Simulation summary

GFN1-xTB (tight binding) predicts that Ti$_2$Mo$_2$S$_5$Se$_3$ (Cm, No. 8) has a theoretical band gap of 0.00 eV.
SOGGA gives MgZr$_4$Rh$_5$ (P4/mmm, No. 123) a theoretical band gap of 0.00 eV.
r2SCAN predicts that ScFeAs$_2$ (P3m1, No. 156) has a theoretical band gap of 0.00 eV.
N12-SX gives Hf2N (P42/mnm) a theoretical band gap of 0.00 eV.
HSE06 gives CuVO$_4$ (Imma, No. 74) a theoretical band gap of 1.88 eV.
r2SCAN+rVV10 predicts that SrPdZrTe$_3$ (P2$_1$/m, No. 11) has a theoretical band gap of 0.00 eV.
BEEF-vdW predicts that alpha-Ti has a theoretical band gap of 0.00 eV. Measurements on it find a band gap of 0 eV (a metal, no gap).
GW (G0W0@r2SCAN) gives PdS$_2$O$_7$ (Cmcm, No. 63) a theoretical band gap of 3.11 eV.